Crystal	Space group	System	Method	Remark	Result	measured
FeRhTeO6	P42nm	-	r2SCAN+U shifted to the HSE06 gap	-	theoretical onset above band gap 0.32 eV; onset of direct absorption at 10 per μm 3.05 eV; direct absorption at 589 nm 0.00 per μm; efficiency of an ideal solar cell 0.5 μm thick by direct absorption 7.3 %	-
Ba5SrAg6	Cmmm	-	r2SCAN	-	bulk modulus 26 GPa	-
CuSnSbS4	Imma	-	r2SCAN	-	elastic constant (C11) 106 GPa; elastic constant (C12) 43.7 GPa; elastic constant (C13) 54.4 GPa; elastic constant (C22) 118 GPa; elastic constant (C23) 61.5 GPa; elastic constant (C33) 95.1 GPa	-
YMgInTe3	Cmcm	-	r2SCAN+rVV10	-	theoretical least direct gap with spin-orbit coupling 1.46 eV	-
PdTe2O5	P-421m	-	HSE06+D3	-	volume 15.5 Å³ per atom	-
PdCu2Au2Zn2	C2/m	-	r2SCAN	-	electrons per atom (filled shells, Pd 4d) 9.6; band centre from the Fermi level (filled shells, Pd 4d) -3.10 eV; electrons per atom (filled shells, Cu 3d) 9.8; band centre from the Fermi level (filled shells, Cu 3d) -2.69 eV; electrons per atom (filled shells, Au 5d) 9.8; band centre from the Fermi level (filled shells, Au 5d) -4.88 eV	-
zinc blende-type BN(110)–Ag(001) interface	-	-	r2SCAN+rVV10	this method failed its lab check	work of separation 0.62 J/m²; work of adhesion (at most twice the metal's surface energy) 0.62 J/m²; contact angle 121 degrees	Ag on BN (cubic): work of adhesion = 0.18 J/m² (polycrystal, liquid metal, high pressure high temperature contact, from solidified droplets, wetting angle)
amorphous 50B2O3–32Y2O3–18Al2O3 (mol%)	-	-	r2SCAN+rVV10	a learned potential made the glass; this method failed its lab check; its conductivities tend to be low	Allen-Feldman thermal conductivity (100 K) 0.398 W/(m K); Allen-Feldman thermal conductivity (150 K) 0.528 W/(m K); Allen-Feldman thermal conductivity (200 K) 0.611 W/(m K); Allen-Feldman thermal conductivity (250 K) 0.667 W/(m K); Allen-Feldman thermal conductivity (400 K) 0.762 W/(m K); Allen-Feldman thermal conductivity (500 K) 0.798 W/(m K)	-
Ca4Ni3CoSi8O24	P2	-	r2SCAN+U	-	elastic constant (C46) -0.7 GPa	-
silicon carbide	P63	-	r2SCAN	-	volume 10.4 Å³ per atom	SiC (R3m): volume = 10.36 Å³/atom (diffraction)
marcasite iron ditelluride	-	-	r2SCAN	without LO-TO splitting	highest zone-center phonon 270 cm⁻¹	-
Zr6RuSi2	P-62m	(21-30) surface	r2SCAN	-	surface energy 1.85 J/m²	-
niobium trisulfide	P21/c	-	r2SCAN+rVV10	-	elastic constant (C46) 0.2 GPa	-
Cu2HfTe2S	C2/m	-	r2SCAN	-	nearest neighbours (Cu–S) 2.31 Å; nearest neighbours (Hf–S) 2.38 Å; nearest neighbours (Cu–Te) 2.56 Å	-
Ni3Si contact to Si(111), with interfacial Al	-	-	r2SCAN with HSE06 band edges	this method failed its lab check	electron barrier 0.61 eV; hole barrier 0.51 eV	-
K2CeInBr8	P2/m	-	HSE06	-	sizes of the largest moments within atomic spheres (Ce) 0.99 μB	-
CsVF3	Pm-3m	-	r2SCAN + SOC	-	orbital moments (spins along a, V) -0.027 μB	-
La4Ir3Cu	Pmm2	neutral iridium-site vacancy (site 1 of 3), 32-site supercell	r2SCAN	-	mean outward shift of the defect site's first shell of neighbours 0.082 Å; largest shift of a host atom 0.221 Å	-
Mg2CdZnSe4	I-42m	Zn on Mg's site, in the growth that favours it most	r2SCAN+rVV10 with HSE06 band edges	-	formation energy with Fermi level in mid gap 0.02 eV	-
Pd2IrTe6	P-31m	-	r2SCAN+rVV10	-	permittivity at 633 nm (ε1) -5.0; permittivity at 633 nm (ε2) 22	-
zinc sulfate	Pnma	-	a hybrid's calculation of manganese's light (HSE06 ΔSCF on r2SCAN+U's structure, scaled to measurement)	-	energy of Mn²⁺'s emission 1.79 eV	-
Ti3S4	P63/m	-	r2SCAN	-	field gradient Vzz (Ti) 2.56 ×10²¹ V/m²; field gradient's asymmetry (Ti) 0.81; quadrupole coupling size (Ti) 15.3 MHz; highest NQR line (Ti) 3.05 MHz	-
Bi2MgTe4	R-3m	-	HSE06 with spin-orbit coupling	-	excess of the least direct gap over the band gap by HSE06 with spin-orbit coupling 0.00 eV; narrowing of HSE06's band gap by spin-orbit coupling 1.06 eV	-
BaTiOF4	Pbcm	-	HSE06	-	theoretical band gap 5.19 eV	-